1. Hf1 Ir1 Pd2 (P4/mmm): r2SCAN meta-GGA volume 15.6 A^3/atom
2. (1 0 0)-oriented As1 Pt5 Zn1 surface (P4/mmm), Pt₃As termination above Pt₂Zn: r2SCAN meta-GGA WF 5.24 eV
3. H in an interstitial site at the interface between WSi₂(110) and the Si(001) substrate, 1.12×10¹⁴/cm²: r2SCAN meta-GGA (remark: an idealized interface; this method failed its lab check) barrier height for electrons (ΦB,n) 0.56 eV, Schottky barrier height to p-type material, φBp 0.22 eV
4. beta-Si₃N₄, H substitutional on N, 2c site (1/3, 2/3, 0.25), most favorable growth conditions for the defect: r²SCAN with HSE06 band edges formation energy in the -4 charge state with the Fermi level at the valence band maximum 24.82 eV
5. Hg1 Na2 O2 (I4/mmm): r2SCAN meta-GGA volume 15.3 A^3/atom [lab value: volume = 15.49 Å³/atom (diffraction)]
6. Ag3 Al2 Au3 (P6̄2m), neutral O at an interstitial site, 24-atom supercell: DFT-LDA D(E) averaged from about 0.4 eV below to about 0.4 eV above EF 0.209 states/eV per atom
7. rock salt CaO: r²SCAN0 formation energy from the elements -3.21 eV per atom [lab value: formation enthalpy = -3.29 eV/atom (298 K, Kubaschewski thermochemical tables)]
8. Ge2 Rh2 Sr1 (I4/mmm): r2SCAN meta-GGA D_calc 7.64 g/cm^3, formation energy with respect to competing phases -110 meV atom⁻¹, energy of cohesion 4.94 eV per atom, D(EF) 0.27 per eV per atom
9. Ge2 P2 Sr1 (P4₂mc): r2SCAN meta-GGA formation energy from the elements -0.57 eV per atom
10. Ba3TaO6 (C2/m): r2SCAN meta-GGA resistivity–mean free path product along the worst axis 110 ×10⁻¹⁶ Ω m², transport spin polarization -100 %
11. F5 K3 Np1 O2 (I4₁/a): r2SCAN meta-GGA D_calc 4.29 g/cm^3
12. Hf1 Ta1 V4 (F4̄3m): r2SCAN meta-GGA interband ε2 at 0.5 eV 94, interband ε2 at 0.75 eV 48, interband ε2 at 1 eV 38, interband ε2 at 1.25 eV 32, interband ε2 at 1.5 eV 30, interband ε2 at 2 eV 39